First-principles data

- osmium germanide (Os$_2$Ge$_3$) (P$\bar{4}$c2, tetragonal): HSE06 mean atomic volume 15.3 Å³/atom; vs expt.: volume 15.02 Å³/atom (diffraction)
- calcium copper nitride (Ca$_2$Cu$_5$N$_3$) (P4/mmm, tetragonal): r²SCAN mean atomic volume 14.9 Å³/atom
- TiPt$_3$S$_4$Se$_4$ (P3m1, trigonal), pressure: 1 GPa: rev-vdW-DF2 mean atomic volume 19.5 Å³/atom
- Ti$_2$FeIr$_2$PdAl$_2$ (P$\bar{4}$m2, tetragonal): MACE-MPA-0 (machine-learned potential) mean atomic volume 14.1 Å³/atom
- manganese metal (R$\bar{3}$m, rhombohedral), +1% (0001) biaxial strain: HSE06 (remark: doubtful: the cell may not be fully relaxed) mean atomic volume 10.3 Å³/atom; vs expt.: unstrained Mn (I-43m): volume 12.20 Å³/atom (diffraction)
- Co-Rh-In compound CoRhIn$_4$ (Pmmm, orthorhombic), (1,1) superlattice: vdW-DF-cx mean atomic volume 20.3 Å³/atom
- barium platinum silver germanide (Ba$_2$Pt$_3$AgGe$_4$) (P$\bar{4}$m2, tetragonal): r²SCAN mean atomic volume 21.3 Å³/atom
- BiAuF6 (Fm-3m): r²SCAN+rVV10 mean atomic volume 20.1 Å³/atom
- Rb$_4$SiCN$_4$ (C2/m, monoclinic): PET-MAD-S 1.6 (machine-learned potential) mean atomic volume 23.1 Å³/atom
- Ti-W-Re compound TiW$_6$Re$_3$ (P4/nmm, tetragonal): r²SCAN mean atomic volume 15.5 Å³/atom
- ordered MgS$_{0.2}$Se$_{0.2}$Te$_{0.6}$ (R3m, rhombohedral): MACE-MPA-0 (machine-learned potential) mean atomic volume 30.6 Å³/atom
- Fr$_2$MnI$_2$Cl$_4$ (I4/mmm, tetragonal), -1% (001) biaxial strain: r²SCAN mean atomic volume 34.7 Å³/atom
- Ba4Re6O19 (I23): r²SCAN mean atomic volume 14.3 Å³/atom
- Ge$_2$C (Imm2, orthorhombic): TM mean atomic volume 14.7 Å³/atom
- Co-Ru-Ga compound Co$_3$RuGa$_4$ (Pmmm, orthorhombic): r²SCAN mean atomic volume 12.2 Å³/atom
- Al4NAs3 (Amm2): PBEsol mean atomic volume 19.1 Å³/atom
- Sr3GeSe4 (Pmn21): r²SCAN+rVV10 mean atomic volume 29.4 Å³/atom
- strontium telluride (Sr$_4$Te$_3$) (R$\bar{3}$m, rhombohedral), ε_[1$\bar{1}$00] = -2.4%, uniaxial: GAM mean atomic volume 42.8 Å³/atom
- Cs(O$_2$)$_4$ (Immm, orthorhombic): r²SCAN+rVV10 mean atomic volume 15.0 Å³/atom
- Hf-Mo-Be compound HfMo$_2$Be$_9$ (R$\bar{3}$m, rhombohedral): r²SCAN mean atomic volume 10.2 Å³/atom
- lithium silicide (Li$_{13}$Si$_4$) (Pbam, orthorhombic): r²SCAN mean atomic volume 15.6 Å³/atom; vs expt.: volume 15.83 Å³/atom (diffraction)
- In5GaAs2P2Sb2 (C2): HSE06 mean atomic volume 28.5 Å³/atom
- Ca-Pd-Au compound Ca$_2$Pd$_3$Au (R$\bar{3}$m, rhombohedral): AM05 mean atomic volume 18.9 Å³/atom
- AgCuMgSnTe$_4$ (I$\bar{4}$, tetragonal): r²SCAN+D3(BJ)-ATM mean atomic volume 31.3 Å³/atom